Simulation summary

Task: estimate the r2SCAN+rVV10 result for Rb3Tl2InI6 in C2/m, #12.
Answer: field gradient Vzz (Tl) 1.02 ×10²¹ V/m², field gradient's asymmetry (Tl) 0.03, field gradient Vzz (In) 0.39 ×10²¹ V/m², field gradient's asymmetry (In) 0.05, quadrupole coupling size (In) 7.21 MHz and highest NQR line (In) 1.20 MHz

When CoAl2O4 (Fd-3m) is measured, the band gap is 3.9 eV (powder, nanostructure, diffuse reflectance).
Task: estimate the HSE06 result for cobalt blue (CoAl2O4).
Answer: calculated least direct gap 5.19 eV

Task: estimate the PBEsol result for Cs2MnF4 in I4/mmm, #139.
Answer: formation energy -2.5 eV/atom

Q: What does r2SCAN give for TiPd2In2 in Pmmn, #59?
A: The plasma frequency is 3.58 eV, the rms Fermi velocity is 4.41 ×10⁵ m/s, the resistivity times mean free path is 18.5 ×10⁻¹⁶ Ω m², the lowest plasma frequency is 1.71 eV, the highest plasma frequency is 4.46 eV and the resistivity times mean free path along best axis is 12.5 ×10⁻¹⁶ Ω m².